Simulation summary

[PBEsol, harmonic, at constant volume] Ca4Rh6TlP6 in Im-3m, cubic: harmonic lattice specific heat at 298 K computed with the PBEsol functional = 386 J/(mol K)
[PBEsol, harmonic] Sc2MoC2N in P6_3/mmc, hexagonal, at: M: edge ratio ν_high/ν_low of the lowest-frequency vibrational band gap calculated with PBEsol (1 if no gap opens) = 1, harmonic ZPVE at the GGA-PBEsol level = 72.8 meV per atom, S_vib (298 K, PBEsol) = 94.2 J/(mol K), PBEsol minimum phonon frequency at M (imaginary frequencies shown as negative) = 87 cm⁻¹
[a learned potential, quasi-harmonic to first order, at constant pressure, on a structure that the potential relaxed and DFT didn't] Hf2NbZn in Fm-3m, cubic: heat capacity at constant pressure at 300 K by a learned potential = 98.0 J/(mol K)
[PET-OMAD-S (machine-learned potential)] fluorite cadmium(II) fluoride (CdF2) in Fm-3m, cubic, at 2.5 GPa: lowest optical phonon frequency at Γ (imaginary shown as negative) = 232.2 cm⁻¹, orientation-averaged linear thermal expansion coefficient α_L(300 K) = 17.54 ppm/°C, average Grüneisen parameter at 300 K = 2.160, C_p(300 K) = 69.18 J/(mol K), S at 298.15 K = 82.20 J/(mol K); vs measured: CdF2 (Fm-3m) at ambient pressure: linear thermal expansion coefficient 21.3 10⁻⁶/K (295 K, X-ray diffraction), Grüneisen parameter 2.45, heat capacity 66.9 J/(mol K) (298.15 K), standard entropy 77.4 J/(mol K) (single crystal, 298 K)